Computed values

- Gd2YMg3Rh2Cu (Amm2): r2SCAN electric field gradient (EFG) Vzz at gadolinium nuclei 6.17 ×10²¹ V/m², Gd quadrupolar asymmetry parameter ηQ 0.71, magnitude of CQ(Gd) 190 MHz, max. NQR freq. (Gd) 102 MHz, electric field gradient (EFG) Vzz at yttrium nuclei 3.92 ×10²¹ V/m², Y quadrupolar asymmetry parameter ηQ 0.71
- half-Heusler ScAuSn: HSE06 calculated smallest direct gap 1.69 eV, crystal density 8.89 g/cm³, energy relative to the most stable decomposition products -166 meV/atom
- MgZn₂O₃ (P6₃mc), temperature: 300: HSE06 BTE-predicted c-direction phonon thermal conductivity κph at room temperature in HSE06 28.70 W/m·K
- Th₄Si₂AsSe (I4/mmm): r2SCAN+rVV10 imaginary part of the interband dielectric function at 3 eV 13, imaginary part of the interband dielectric function at 5 eV 7.2
- ZrPdIn₂ (Cmcm): r2SCAN magnitude of CQ(Pd) 67.2 MHz, max. NQR freq. (Pd) 20.1 MHz, electric field gradient (EFG) Vzz at indium nuclei 7.07 ×10²¹ V/m², In quadrupolar asymmetry parameter ηQ 0.40, magnitude of CQ(In) 132 MHz, max. NQR freq. (In) 21.7 MHz
- a-Al₂O₃-SiO₂-P₂O₅ (37.2 mol% Al₂O₃ and 8.8 mol% P₂O₅, balance SiO₂): r2SCAN+rVV10 (remark: a learned potential made the glass; this method failed its lab check; its conductivities tend to be low) Allen-Feldman thermal conductivity at 600 K 1.20 W/m·K
- (001) SeO₂ surface (P2₁2₁2₁), O termination above Se: r2SCAN+rVV10 surface energy 0.51 J/m²
- CdI2-type HfS₂, oxygen incorporated on the sulfur sublattice, growth conditions most conducive to defect formation: r2SCAN+rVV10 with HSE06 band edges ΔHf (EF = E_VBM + Eg/2) 0.56 eV
- pectolite (NaCa₂Si₃O₈(OH)): r2SCAN E_above_hull 0.0 meV/atom, atomization energy per atom 5.88 eV per atom, crystal density 2.88 g/cm³ [experiment: density = 2.88 g/cm³ (pectolite)]
- Ag₁₆Si₇CS₂₄ (P1): r2SCANh volume per atom 21.2 Å^3/atom
- CaPtSn (P4/nmm): HSE06 volume per atom 24.6 Å^3/atom
- MoRhCu (Imm2): HSE06 calculated Eg 0.00 eV
- Hf2Ru5B2As (P4/mbm): r2SCAN mean interband ε″ (800–2500 nm) 14
- NaCu₂NbS₄ (Ama2): r2SCAN volume per atom 23.9 Å^3/atom [experiment: volume = 23.40 Å³/atom (150 K, diffraction)]
- AuCl (I4₁/amd): PBEsol elastic constant C13 14.65 GPa, elastic constant C33 39.39 GPa, elastic constant C44 1.56 GPa, Voigt-Reuss-Hill Poisson ratio ν_VRH 0.417, longitudinal sound velocity vl (polycrystalline) 1.679 km/s, isotropic aggregate VS 0.632 km/s
- Cs₂InAlCl₆ (Fm3̄m): r2SCAN+rVV10 shifted to the HSE06 gap static index of refraction (electronic only) 1.84, electronic part of the relative permittivity (εel) 3.39, index of refraction n for 589 nm light 1.90, Abbe's number 19, direct absorption edge (α = 1 μm⁻¹) 3.98 eV, calculated absorption threshold measured from the band-gap energy 0.47 eV
- (010) HgZnS₂ surface (Cm), HgZnS₂ termination above HgZnS₂, from the bulk band edges: HSE06 valence band maximum below the vacuum level 6.30 eV
- Cd₈Te₇Se (F4̄3m), indium incorporated on the cadmium sublattice, 16e (0.13, 0.13, 0.13), under optimal growth conditions for forming this defect: r2SCAN+rVV10 with HSE06 band edges ΔHf (EF = E_VBM + Eg/2) -0.15 eV
- RbOH (Cmc2₁): r2SCAN+SOC hole-band spin splitting 0.00 meV, spin splitting of the conduction band 0.00 meV
- PdPtAg (P3m1): r2SCAN average partial charge on palladium by Bader partitioning 0.00 e, average partial charge on platinum by Bader partitioning -0.16 e, average partial charge on silver by Bader partitioning 0.17 e
- HfPdNiAl (P-6m2), (11-20) surface, 4.1 Å film: HISS calculated Eg 0.00 eV
- Cs2Te2S (Pnma): r2SCAN+rVV10 crystal density 4.71 g/cm³, energy relative to the most stable decomposition products 20 meV/atom, atomization energy per atom 2.89 eV per atom
- Zr₁₀VBi₅ (I422): r2SCAN logarithmic derivative of the magnetic moment with respect to volume 2.26, bulk modulus of elasticity 104 GPa
- double perovskite Sr₂LaBiO₆: r2SCAN position of the strongest Raman peak 625 cm^-1, area percentage of the strongest Raman peak 60, differential Raman cross section per unit volume of the strongest line 1200 ×10⁻⁹ per cm per sr, combined scattering efficiency of all Raman-active modes 2000 ×10⁻⁹ per cm per sr, isotropic average of the electronic dielectric tensor 4.24
- (101) gamma''-NbNi₃ surface, a half layer of Ni termination above Ni and Nb: r2SCAN mean in-plane tensile surface stress 2.1 N/m
- VFeRu (P3̄m1): r2SCAN ħω_p (intraband, unscreened) 4.11 eV, lowest principal unscreened plasma frequency 3.99 eV, lowest volume plasmon energy Ep 10.23 eV, total solar absorptance of an opaque surface 38 %, luminous transmittance of a 10 nm thick film 12 %, bandwidth of hyperbolic dispersion 0.00 eV
- La6YMg5 (Cmmm): r2SCAN ρλ along the worst axis 27.8 ×10⁻¹⁶ Ω m²
- CHP₅O₃ (Cc): TASK (remark: doubtful) directionally averaged hole effective mass (harmonic mean) 1.347 m_e
- (101̄1) InGeTe₂ surface (R3̄m), Te termination above Ge: r2SCAN+rVV10 work function Φ 4.92 eV
- Sc₂WO₆ (P4₂/mnm), manganese incorporated on the scandium sublattice: r2SCAN with HSE06 band edges (remark: further charges may be stable) zero-phonon line (ZPL) for electron capture at q = +1 2.05 eV, E_rel (e⁻ capture at q = +1) 0.91 eV, mean phonon energy ħω for electron capture at q = +1 68 meV, lower bound to the Huang-Rhys S factor for electron capture at a centre in charge state +1 13.3, classical barrier for electron capture by multiphonon emission at a center of charge +1 0.36 eV, peak emission energy Eem for electron capture at charge +1 (if radiative) 1.14 eV
- AlGaNb2O8 (Cm): GLLB-SC calculated Eg 5.99 eV
- ZrFe₄Au (F4̄3m): r2SCAN DOS at the Fermi level 0.35 per eV per atom